Co(N2H5)2(SO4)2 (P-1) | r²SCAN+U+rVV10 | valence-band separation Ev1 − Ev2 within the VBM spin channel 0.14 eV
Ti3AlC4 (Pm-3m) | DFT-r2SCAN | square root of the per-axis mean-square displacement (MSD) of Ti at 0 K 0.037 angstrom | square root of the per-axis mean-square displacement (MSD) of Al at 0 K 0.049 angstrom | square root of the per-axis mean-square displacement (MSD) of C at 0 K 0.052 angstrom
nickel orthovanadate (Ni₃V₂O₈) (Cmce, orthorhombic), at 300 K | r²SCAN+U | a-axis phonon thermal conductivity κph 13 W m-1 K-1 | κL along b 11 W m-1 K-1 | c-axis lattice thermal conductivity 14 W m-1 K-1
Cu₂InAlSe₂S₂ (C2, monoclinic), conduction electrons | HSE06 with spin–orbit coupling | Seebeck coefficient (1e+18 cm⁻³ doping, 600 K) -365 uV/K | Seebeck coefficient (1e+19 cm⁻³ doping, 600 K) -181 uV/K | Seebeck coefficient (1e+20 cm⁻³ doping, 600 K) -58 uV/K
Sr₂Os₂O₇ (Fd3̄m, cubic), double counting: following, bands: r2scan, kelvin: 600 | r²SCAN+DMFT at 600 K | spectral weight on magnetic ions normalised to the total at the poorer edge of the DMFT energy gap, assigned 0 if there is no gap or a broad band sets it 0.00 %
CuSbTe2 (Pnma), temperature: 600, bands: hse06, carriers: electrons, doping: 19 | AMSET without the carriers' screening of phonons (r²SCAN's bands fitted to HSE06's, with spin-orbit coupling) | thermoelectric power from AMSET for 10¹⁹ electrons/cm³ at 600 K -407 uV/K | peak n-type thermoelectric power factor S²σ at 600 K from AMSET 44.5 μW/(cm K²) | maximum n-type power factor along the best axis at 600 K (AMSET) 88.9 μW/(cm K²) | thermoelectric power factor (PF) anisotropy ratio, best/worst axis, with electron doping optimised for the best axis (AMSET, T = 600 K) 18.8
Ga3BP4 (Pmm2) | HSE12s | calculated band gap Eg 1.6 eV
Zr3Mo (Imm2) | DFT-r2SCAN | perceptual lightness L* 78 | colour parameter a* 1 | b* -1 | chroma C* 2
RbNdTe₂ (R3̄m, rhombohedral) | r²SCAN+rVV10 and r²SCAN | mean LO phonon frequency ωLO 19 meV
Rh₈Pt (I4/mmm, tetragonal) | DFT-r2SCAN | ε″ (interband, 0.5 eV) 102 | ε″ (interband, 0.75 eV) 69 | ε″ (interband, 1 eV) 60 | ε″ (interband, 1.25 eV) 53 | ε″ (interband, 1.5 eV) 45 | ε″ (interband, 2 eV) 30
Ca₂Ag₃TaO₆ (C2/m, monoclinic) | DFT-r2SCAN | main component Vzz of the EFG tensor at Ca 3.18 ×10²¹ V/m² | Ca-site field-gradient asymmetry parameter 0.02 | size of the Ca NMR quadrupolar coupling CQ 3.14 MHz | position of the highest-frequency peak in the calcium NQR spectrum 0.673 MHz | main component Vzz of the EFG tensor at Ta 14.9 ×10²¹ V/m² | Ta-site field-gradient asymmetry parameter 0.03
La₄FeAg₂ (C2/m, monoclinic), at 6 GPa | r²SCAN+SOC | cell volume per atom 24 Å^3/atom
sinoite (disilicon dinitride oxide), oxygen–silicon divacancy | DFT-HSE06 (remark: v_O–v_Si(-4) may not be converged; v_Si(-4) may not be converged; v_Si can rearrange into a lower defect) | complex binding energy (n-type limit, EF = Ec, positive means attraction) 0.25 eV
langasite-type La₃Ga₅ZrO₁₄, at 300 K | DFT-r2SCAN | 50% thermal conductivity accumulation frequency 62 cm-1 | 90% thermal conductivity accumulation frequency 284 cm-1
MoN2 (P-6m2), Br on N's site | the study of a defect (r²SCAN, against HSE06's band edges) | ΔEf of the defect at midgap under optimal growth conditions for its formation 9.36 eV
barium dititanate (BaTi₂O₅) (Pnma, orthorhombic), interstitial H | r²SCAN with HSE06 band edges | no-phonon line energy for hole trapping by the defect in charge state 0 3.77 eV | relaxation energy for hole capture in charge state 0 0.77 eV | mean phonon energy ħω for hole capture at q = 0 86 meV | lower bound on the Huang–Rhys factor S for hole capture in charge state 0 9.0 | classical hole capture barrier from the configuration coordinate diagram (initial charge 0) 2.92 eV | emission peak energy for radiative hole capture in charge state 0 3.00 eV
Al₀.₈₇₅Ga₀.₁₂₅Sb–In₀.₁₈₇₅Ga₀.₈₁₂₅Sb heterointerface on InP₀.₅₆₂₅Sb₀.₄₃₇₅(001) | HSE06 with spin–orbit coupling | conduction band offset (In₀.₁₈₇₅Ga₀.₈₁₂₅Sb relative to Al₀.₈₇₅Ga₀.₁₂₅Sb) -0.639 eV | valence band offset (Al₀.₈₇₅Ga₀.₁₂₅Sb relative to In₀.₁₈₇₅Ga₀.₈₁₂₅Sb) -0.435 eV | calculated Eg(Al₀.₈₇₅Ga₀.₁₂₅Sb) 1.463 eV | calculated Eg(In₀.₁₈₇₅Ga₀.₈₁₂₅Sb) 0.389 eV
CdHClF2 (P21/m) | r²SCAN+rVV10 | electron effective mass m* 0.36 m_e
Sr₃Co₄Sn₄ (I4̄3m, cubic) | DFT-r2SCAN | size of the Co NMR quadrupolar coupling CQ 37.0 MHz | position of the highest-frequency peak in the cobalt NQR spectrum 7.65 MHz | main component Vzz of the EFG tensor at Sn -17.1 ×10²¹ V/m² | Sn-site field-gradient asymmetry parameter 0.00
Sc₄CAs (C2/c, monoclinic) | DFT-r2SCAN | main component Vzz of the EFG tensor at C -0.82 ×10²¹ V/m² | C-site field-gradient asymmetry parameter 0.74 | main component Vzz of the EFG tensor at As -4.73 ×10²¹ V/m² | As-site field-gradient asymmetry parameter 0.03 | size of the As NMR quadrupolar coupling CQ 35.6 MHz | position of the highest-frequency peak in the arsenic NQR spectrum 17.8 MHz
Cu₂HfGa (P6₃/mmc, hexagonal) | Eliashberg theory (on r²SCAN's linear response, with PBEsol's spin-orbit correction) | product λ⟨ω²⟩ of EPC constant and mean square phonon frequency in r2SCAN, with any SOC correction 87 meV² | ω_log (r2SCAN, with any SOC correction) 12.4 meV
InGeTe₃ (R3̄, rhombohedral), Sb at the Te position | r²SCAN+rVV10 with HSE06 band edges | emission FWHM at 300 K for electron capture in charge state 0 0.23 eV
LaBiOS₂ (P4/nmm, tetragonal) | r²SCAN+rVV10 (remark: has imaginary modes; without LO-TO splitting) | highest phonon wavenumber at q = 0 (without LO–TO splitting) 505 cm-1
CaMg₁₄Zr (P4/mmm, tetragonal) | DFT-r2SCAN | perceptual lightness L* 89 | colour parameter a* 2 | b* -2 | chroma C* 2
In2SnSe5 (P1) | r²SCAN+rVV10 | occupation n_4p per Se atom 4.5 | selenium 4p band centre (filled states only, valence band top at zero) -2.13 eV
SrCaTe₂ (R3m, rhombohedral) | MS0 | cell volume per atom 36 Å^3/atom
C16H30Si2 (P-1) | HSE06+D3(BJ) (remark: without LO-TO splitting) | highest phonon wavenumber at q = 0 (without LO–TO splitting) 3156 cm-1
KSr₇Ta₂V₆O₂₄ (R3̄m, rhombohedral) | DFT-PBEsol | G 116 GPa | Young's modulus 289 GPa
Ba₅InSi₂ (I4/mcm, tetragonal) | DFT-r2SCAN | magnetization M 0.1 μ_B/atom
AgTi₃S₆(101̄0) slab (P3̄1c, trigonal), outermost layer AgTi₂S₄, subsurface Ti₂S₄ | DFT-r2SCAN | electron work function 5.3 eV
MgZr₅P₆ (C2/m, monoclinic) | DFT-r2SCAN | elastic stiffness C11 228 GPa | elastic stiffness C12 64.6 GPa | elastic stiffness C13 89.6 GPa | elastic stiffness C22 227 GPa | elastic stiffness C23 92.9 GPa | elastic stiffness C33 201 GPa
zinc-blende indium antimonide | HISS | cell volume per atom 34 Å^3/atom [lab value: volume = 33.85 Å³/atom (diffraction)]